Formula	Space group	Theory	Result	experiment
Li6MnS4	P42/nmc	DFT-r2SCAN	largest on-site spin moment (sphere-integrated) 4.20 μ_B	-
Zr2NbTe4	C2/m	r²SCAN+rVV10	largest on-site spin moment (sphere-integrated) 1.28 μ_B	-
MnP2O8	C2/c	r²SCAN+U	largest on-site spin moment (sphere-integrated) 2.54 μ_B; min E(other magnetic orders) − min E(altermagnetic orders) -3.0 meV per magnetic atom	-
CePtSn	Pnma	DFT-r2SCAN	largest on-site spin moment (sphere-integrated) 0.94 μ_B; min E(other magnetic orders) − min E(altermagnetic orders) -5.3 meV per magnetic atom	ordered moment = 0.84 μB (single crystal, for Ce, 2 K, neutron diffraction)
BaN	C2/m	r²SCAN+rVV10	largest on-site spin moment (sphere-integrated) 0.23 μ_B	-
Ti3Zn2In2	Cmmm	DFT-r2SCAN	largest on-site spin moment (sphere-integrated) 1.03 μ_B	-
Li2AgUBr8	P-1	r²SCAN+U	largest on-site spin moment (sphere-integrated) 1.28 μ_B	-
C5H11MnNO6	Cc	r²SCAN+U+rVV10	largest on-site spin moment (sphere-integrated) 4.27 μ_B; average spin splitting within 1 eV below the valence band maximum 0.004 eV; splitting between spin-up and spin-down bands averaged over the bottom 1 eV of empty states 0.020 eV; min E(other magnetic orders) − min E(altermagnetic orders) 1.1 meV per magnetic atom	-
Mn3Au5	P4/mmm	DFT-r2SCAN	largest on-site spin moment (sphere-integrated) 4.17 μ_B	-
Hf2MnSi2	C2/m	DFT-r2SCAN	largest on-site spin moment (sphere-integrated) 2.60 μ_B	-
FeIrSb6	C2/m	r²SCAN+rVV10	largest on-site spin moment (sphere-integrated) 1.49 μ_B; min E(other magnetic orders) − min E(altermagnetic orders) -1.2 meV per magnetic atom	-
CoPdPt2O6	Cmmm	r²SCAN+U	largest on-site spin moment (sphere-integrated) 2.66 μ_B	-